compound  space group  case  functional  result  experimental value
rhombohedral MgTl  R-3m  -  PBEsol, quasi-harmonic to first order, at constant pressure  Cp at 300 K (PBEsol) 51.6 J/(mol K)  -
CaYAlO4  C2/m  -  r2SCAN, harmonic  ω_upper/ω_lower of the lowest phonon gap (r2SCAN, 1 if none) 1; zero-point energy (ZPE) calculated with r2SCAN 68.6 meV per atom; harmonic vibrational entropy at 298 K from r2SCAN 127.4 J/(mol K)  -
hafnon (HfSiO4)  -  -  PET-OMAD-S (machine-learned potential)  lowest optical-branch frequency at the BZ center (negative for an imaginary mode) 145.6 cm⁻¹; mean linear expansion coefficient α at 300 K 2.658 10⁻⁶/K; Grüneisen parameter at 300 K 0.671; constant-pressure heat capacity (Cp) at 300 K 101.64 J/(mol K); entropy (298.15 K) 92.22 J/(mol K)  linear thermal expansion coefficient = 3.6 10⁻⁶/K (298 to 1573 K, XRD)
rock-salt LuN  -  -  PET-OMAD-S (machine-learned potential)  mean linear expansion coefficient α at 300 K 19.49 10⁻⁶/K; Grüneisen parameter at 300 K 3.316; constant-pressure heat capacity (Cp) at 300 K 43.86 J/(mol K); entropy (298.15 K) 49.18 J/(mol K)  -
tetragonal AlBN2  P-4m2  -  PET-OMAD-S (machine-learned potential)  mean linear expansion coefficient α at 300 K 3.268 10⁻⁶/K; Grüneisen parameter at 300 K 0.947; constant-pressure heat capacity (Cp) at 300 K 52.68 J/(mol K); entropy (298.15 K) 30.792 J/(mol K)  -
cubic Mg4Ag3PdSb4  P-43m  -  PET-OMAD-S (machine-learned potential)  mean linear expansion coefficient α at 300 K 17.76 10⁻⁶/K; Grüneisen parameter at 300 K 1.960; constant-pressure heat capacity (Cp) at 300 K 296.4 J/(mol K); entropy (298.15 K) 466.1 J/(mol K)  -
In2Si2O7  C2/m  -  PBEsol, harmonic, at constant volume  constant-volume heat capacity at 298 K (PBEsol, harmonic approximation) 189 J/(mol K)  -
γ-MoC  P-6m2  at 5 GPa  PET-OMAD-S (machine-learned potential)  lowest optical-branch frequency at the BZ center (negative for an imaginary mode) 599.9 cm⁻¹; mean linear expansion coefficient α at 300 K 4.435 10⁻⁶/K; linear thermal expansion coefficient perpendicular to the c axis at 300 K 4.334 10⁻⁶/K; CTE ∥ c at 300 K 4.638 10⁻⁶/K; Grüneisen parameter at 300 K 1.565; constant-pressure heat capacity (Cp) at 300 K 35.18 J/(mol K)  MoC (phase not stated) at ambient pressure: linear thermal expansion coefficient = 5.67 10⁻⁶/K (298 to 1273 K), linear thermal expansion coefficient = 5.7 10⁻⁶/K (293 to 1273 K), heat capacity = 30.88 J/(mol K) (298.15 K)
rhombohedral CdRhO3  R-3  double counting: following, kelvin: 600  PBEsol+DMFT at 600 K  proportion of states on the magnetic ions at the poorer edge of the DMFT band gap, defined as 0 if the gap is absent or set by a broad band 0.0 %; electronic heat capacity coefficient by DMFT 12.5 mJ/(mol K²)  -
rock-salt PbSe  -  -  DFT-PBE  constant-pressure heat capacity (Cp) at 300 K 52.68 J/(mol K); entropy (298.15 K) 106.16 J/(mol K)  heat capacity = 50.3 J/(mol K) (NaCl type, 300 K), standard entropy = 102.5 J/(mol K) (298 K)
B2 CoAl  -  -  DFT-PBEsol  mean linear expansion coefficient α at 300 K 9.053 10⁻⁶/K; Grüneisen parameter at 300 K 1.663; constant-pressure heat capacity (Cp) at 300 K 43.82 J/(mol K); entropy (298.15 K) 41.98 J/(mol K)  standard entropy = 54.4 J/(mol K) (cubic, 298 K)
cubic Sr2AuAs  Fm-3m  -  PBEsol, quasi-harmonic to first order, at constant pressure, with the electrons' part, if any  Cp at 300 K (PBEsol) 100.4 J/(mol K)  -
rhombohedral Ga3AlAs4  R3m  -  DFT-PBEsol  lowest optical-branch frequency at the BZ center (negative for an imaginary mode) 49.78 cm⁻¹; mean linear expansion coefficient α at 300 K 5.775 10⁻⁶/K; linear thermal expansion coefficient perpendicular to the c axis at 300 K 5.836 10⁻⁶/K; CTE ∥ c at 300 K 5.652 10⁻⁶/K; Grüneisen parameter at 300 K 0.725; constant-pressure heat capacity (Cp) at 300 K 184.40 J/(mol K)  -
hexagonal BaAgAs  P63/mmc  element: Ba  PBEsol, harmonic, at constant volume  constant-volume heat capacity at 298 K (PBEsol, harmonic approximation) 73.2 J/(mol K)  -
monoclinic Bi2ZnPdO6  P21/c  -  r2SCAN, harmonic  ω_upper/ω_lower of the lowest phonon gap (r2SCAN, 1 if none) 1; zero-point energy (ZPE) calculated with r2SCAN 54.4 meV per atom; harmonic vibrational entropy at 298 K from r2SCAN 240 J/(mol K)  -
Y3Si  Pnma  -  a learned potential, quasi-harmonic to first order, at constant pressure, on a structure that the potential relaxed and DFT didn't  Cp at 300 K (MLIP) 96.4 J/(mol K)  -